DFT results

Q: What does DFT (r2SCAN) give for intermetallic ScCu$_{5}$ in #191?
A: The V/N is 14 Å³/atom.

Task: estimate the DFT (r2SCAN) result for BaSrCaMgCd$_{2}$Sb$_{2}$As$_{2}$ in #8 (2/2 superlattice).
Answer: V/N 29 Å³/atom

Q: What does PET-MAD-S 1.6 (machine-learned potential) give for intermetallic HfAgZn$_{4}$ in #123?
A: The V/N is 16 Å³/atom.

Q: What does MS0 give for SnGeSSe in R3m (+4.5% biaxial strain in the (0001) plane)?
A: The V/N is 25 Å³/atom.

Q: What does HSE12s give for intermetallic ZrAgAl in #38?
A: The V/N is 19 Å³/atom.

Q: What does WC give for SrSnO$_{3}$ (strontium tin oxide) in #74 (under an applied pressure of 2.5 GPa)?
A: The V/N is 13 Å³/atom.
As measured, SrSnO3 (Pnma) at ambient pressure has a volume of 13.07 Å³/atom (diffraction).

Q: What does DFT-LDA give for InPS$_{3}$ in #71?
A: The V/N is 21 Å³/atom.

Task: estimate the hybrid DFT (HSE06) result for ordered In$_{0.2}$Al$_{0.8}$P in #119.
Answer: V/N 21 Å³/atom

Q: What does DFT (r2SCAN) give for intermetallic Zr$_{4}$TiAl$_{3}$ in #51?
A: The V/N is 20 Å³/atom.

Q: What does r2SCAN+rVV10 give for C$_{11}$H$_{14}$Ag$_{2}$I$_{3}$NS$_{2}$ in #2?
A: The V/N is 14 Å³/atom.

Task: estimate the optB88-vdW result for scheelite calcium wolframate.
Answer: V/N 13 Å³/atom
In experiments on it, the volume is 13.04 Å³/atom (298 K, diffraction).

Task: estimate the DFT (r2SCAN) result for intermetallic La$_{5}$NiAg$_{2}$ in #55.
Answer: V/N 30 Å³/atom

Task: estimate the DFT (r2SCAN) result for ZnGaON in #26.
Answer: V/N 12 Å³/atom

Q: What does DFT (r2SCAN) give for the cesium potassium scandium fluoride Cs$_{2}$KSc$_{3}$F$_{12}$ in #166?
A: The V/N is 18 Å³/atom.

Q: What does DFT (r2SCAN) give for PbCd2NpO6 in R3?
A: The V/N is 15 Å³/atom.

Task: estimate the DFT (r2SCAN) result for Hf$_{4}$BN$_{3}$ in #221.
Answer: V/N 12 Å³/atom